Calculated properties

When hole-type charge carriers in rhombohedral BaTiO3 is calculated with HSE06 + spin-orbit coupling, the thermopower at 600 K for a doping level of 1e+18 cm⁻³ is 814 μV K⁻¹, the thermopower at 600 K for a doping level of 1e+19 cm⁻³ is 616 μV K⁻¹, the thermopower at 600 K for a doping level of 1e+20 cm⁻³ is 418 μV K⁻¹ and the thermopower at 600 K for a doping level of 1e+21 cm⁻³ is 222 μV K⁻¹. In the lab, SiO2 (P42/mnm) shows an optical gap of 8.75 eV (single crystal, 290 K, optical absorption threshold). We ran vdW-DF2 on SiO2 (I4_1/amd, No. 141) and found that its theoretical lowest direct bandgap is 5.947 eV. When C18H12F4I2N2 (P-1, No. 2) is calculated with r²SCAN+rVV10, the elastic stiffness C45 is -9.0 GPa, the elastic stiffness C46 is -12.0 GPa and the elastic stiffness C56 is 11.4 GPa. We ran r²SCAN+rVV10 on K5AuO2At2 (Pbam, No. 55) and found that its V_zz at the O nucleus is 10.8 ×10²¹ V/m², its O quadrupolar asymmetry parameter η_Q is 0.03, its size of the O NMR quadrupolar coupling C_Q is 6.66 MHz, its highest-frequency O NQR line is 2.00 MHz and its V_zz at the At nucleus is 5.77 ×10²¹ V/m². When the (110) surface of Ga4SnAs2Se (I-42m, No. 121) is calculated with r²SCAN+rVV10, the surface energy σ is 0.72 J m⁻². When Sc5MgAl4 (P4/mmm) is calculated with r2SCAN meta-GGA, the volume-specific absorption cross-section σ_abs/V of a small sphere in H₂O (400–700 nm) is 16 μm²/μm³ and the volume-specific absorption cross-section σ_abs/V of a small sphere in H₂O (700–1350 nm) is 3.6 μm²/μm³. We ran an optimally tuned hybrid (PBE-based) on TlCu3In6SiTe13 (P1, No. 1) and found that its optimally tuned short-range exact-exchange fraction is 31.5 % and its Wannier function spread (tuning orbital) is 3.24 Å². We ran r²SCAN+SOC on AlTiPt6 intermetallic (P4/mmm, No. 123) and found that its volume is 14.8 Å^3/atom. When electrons as charge carriers in Mg3Cu2Zn2P4 (magnesium copper zinc phosphide) (P-3m1, No. 164) is calculated with HSE06 + spin-orbit coupling, the thermopower at 900 K for a doping level of 1e+18 cm⁻³ is -10 μV K⁻¹, the thermopower at 900 K for a doping level of 1e+19 cm⁻³ is -33 μV K⁻¹, the thermopower at 900 K for a doping level of 1e+20 cm⁻³ is -156 μV K⁻¹ and the thermopower at 900 K for a doping level of 1e+21 cm⁻³ is -73 μV K⁻¹. We ran r²SCAN+rVV10 on Cs2BiCuBr6 (Fm-3m) and found that its m_e* is 0.29 m0. We ran r²SCAN+rVV10 on InW3Te3 (P63/m) and found that its DOS at E_F is 0.063 per eV per atom. We ran r2SCAN meta-GGA on Ti4In5Al2 intermetallic (P2/m, No. 10) and found that its occupation n_3p per Al atom is 2.3 and its Al 3p-band center vs. E_F (occupied states) is -3.51 eV. When Al3Sb on amorphous HfO2 is calculated with r2SCAN meta-GGA (remark: a learned potential made the glass; this method failed a lab check: effective work function on HfO₂), the metal gate effective work function is 3.47 eV. When the (100) surface of SrMgHfPt2 (I-4m2) (4.3 Å film) is calculated with r2SCAN meta-GGA (remark: doubtful), the DOS near E_F (about ±0.2 eV) is 0.890 states/eV per atom. When Sr2GeO4 (Pna21) is calculated with r2SCAN meta-GGA, the largest component of the Pockels tensor is 0.52 pm/V, the largest EO figure of merit n³r is 2.98 pm/V and the maximum n³r/ε with ε along the applied field is 0.25 pm/V. Measurements on LaAl2 (cubic, Fd-3m) find a formation enthalpy of -0.5217 eV/atom (298 K). We ran r2SCAN meta-GGA on LaAl2 intermetallic (P6/mmm, No. 191) and found that its ΔE_f is -0.51 eV/atom. When ZnB2S4 (I-4, No. 82) is calculated with r²SCAN+rVV10, the calculated density is 3.29 g/cc, the energy relative to the most stable decomposition products is 5 meV per atom and the cohesive energy of the solid is 4.41 eV/atom. We ran r2SCAN meta-GGA on Zr3N2S (P6_3/mmc, No. 194) and found that its ΔE_f is -1.84 eV/atom. We ran HSE06 hybrid DFT on PbMnVCl6 (lead manganese vanadium chloride) (P-31c, No. 163) and found that its theoretical minimum vertical gap between the valence and conduction bands is 3.43 eV and its theoretical E_g^SOC is 2.65 eV. We ran r²SCAN+U on Ca5FeO6 (C2/m) and found that its Fe–O nearest-neighbor distance is 2.16 angstrom and its Ca–O nearest-neighbor distance is 2.33 angstrom. When Mg2Ga3 intermetallic (P4/mbm, No. 127) is calculated with r2SCAN meta-GGA, the plasma energy ħω_p is 7.61 eV, the rms Fermi velocity ⟨v_F²⟩^(1/2) is 11.2 ×10⁵ m/s, the resistivity–mean free path product (ρλ) is 9.95 ×10⁻¹⁶ Ω m², the minimum plasma frequency is 7.38 eV, the maximum plasma frequency is 7.72 eV and the ρλ product along the best axis is 9.68 ×10⁻¹⁶ Ω m². When CeYPdSe3 (Cmcm) is calculated with r2SCAN meta-GGA, the m*_h,∥c is 0.35 m0, the hole mass along the a-axis is 1.4 m0 and the m*_h,b is 1.4 m0. When the (10-2) surface of Ag2PbS3 (silver lead sulfide) (P2_1/c, No. 14) is calculated with r2SCAN meta-GGA, the VBM depth below vacuum is 5.25 eV. When InCr2W2O3F9 (R32, No. 155) is calculated with r²SCAN+U, the maximum atomic magnetic moment μ_max is 2.35 μB, the saturation magnetisation μ_0M_s is 0.00 T and the E(lowest non-FM order) − E(FM) is -26 meV per magnetic atom. We ran r2SCAN meta-GGA on AgTaS2 (silver tantalum sulfide) (P6_3/mmc, No. 194) and found that its V_zz at the Ag nucleus is -18.1 ×10²¹ V/m², its Ag quadrupolar asymmetry parameter η_Q is 0.00, its V_zz at the Ta nucleus is -11.0 ×10²¹ V/m², its Ta quadrupolar asymmetry parameter η_Q is 0.00, its size of the Ta NMR quadrupolar coupling C_Q is 843 MHz and its highest-frequency Ta NQR line is 181 MHz. We ran r²SCAN + spin-orbit coupling on β-AuSe (C2/m, No. 12) (remark: The undoped crystal's own electrons and holes change the coefficient by 10 μV/K or more up to 10²⁰ per cm³ at 300 K, up to 10²⁰ at 600 K and up to 10²⁰ at 900 K, and the second set's often at heavier doping and lower temperature too. Those values, of which some even have their sign reversed, hang on the overlap, and on giving electrons and holes the same relaxation time. r2SCAN can close a real gap. HSE06 gives these bands a gap of 0.15 eV) and found that its 300 K conductivity-to-relaxation-time ratio (undoped) is 7.0 ×10¹⁸ per Ω m s, its 600 K conductivity-to-relaxation-time ratio (undoped) is 12 ×10¹⁸ per Ω m s and its 900 K conductivity-to-relaxation-time ratio (undoped) is 19 ×10¹⁸ per Ω m s. We ran r2SCAN meta-GGA on LiInW2O8 (lithium indium tungsten oxide) (C2/c, No. 15) and found that its square root of the a-axis mean-square displacement of Li at 298 K is 0.129 angstrom, its Li rms displacement from equilibrium along b, ⟨u_b²⟩^(1/2), at 298 K is 0.174 angstrom, its root-mean-square displacement of lithium along the c axis at 298 K is 0.120 angstrom, its square root of the a-axis mean-square displacement of In at 298 K is 0.067 angstrom, its In rms displacement from equilibrium along b, ⟨u_b²⟩^(1/2), at 298 K is 0.079 angstrom and its root-mean-square displacement of indium along the c axis at 298 K is 0.077 angstrom. When Sc2SbSe (Pmmn, No. 59) is calculated with r2SCAN meta-GGA, the shear modulus is 48 GPa and the Young's modulus is 119 GPa. When Co2Cu5Ni5 intermetallic (C2/m, No. 12) (in the unit cell of Co2Pt5Ni5) is calculated with r²SCAN+rVV10, the DOS near E_F (about ±0.4 eV) is 0.943 states/eV per atom, the spin polarization ratio near the Fermi energy is -63.12 % and the maximum site-projected spin moment is 2.136 μB. We ran r2SCAN meta-GGA on amorphous Fe63Cr27B10 (remark: a learned potential made the glass) and found that its mass density (ρ) is 7.167 g/cc, its ⟨CN⟩ is 12.42, its average bond distance is 2.559 angstrom and its per-atom formation energy is 0.223 eV/atom. We ran DFT-LDA on Mn2Ti2CSi2 (I4/mmm, No. 139) and found that its magnetization M is 0.24 μB/atom. When C13H17Br2N5O2Pt (P-1, No. 2) is calculated with rVV10, the minimum optical phonon frequency ω_min at the Γ point (imaginary modes negative) is 20.12 cm^-1.